Formula & Space group & System & observed & Theory & Remark & Calculated band gap [eV] \\
\hline
LaIrZn & #187 & +2.4% uniaxial strain parallel to [1$\bar{1}$00] & - & HSEsol & - & 0.00 \\
PbSnS2 & Amm2 & +2% biaxial strain in the (001) plane, other dimensions held & unstrained PbSnS2 (Pnma): optical gap 1.05 eV & GW (G0W0 from r2SCAN) & doubtful: the k-points may have missed a band edge, or a crossing of bands & 1.23 \\
In3PAs2 & Cm & - & In3PAs2 (alloy, F-43m): band gap 0.7 eV (0 K, transmission edge and photoluminescence) & HISS & doubtful: the k-mesh, or the interpolation on it, may be too coarse & 0.96 \\
V2MoTe6 & C2/m & sheet, 2 layers & - & HSEsol & - & 0.00 \\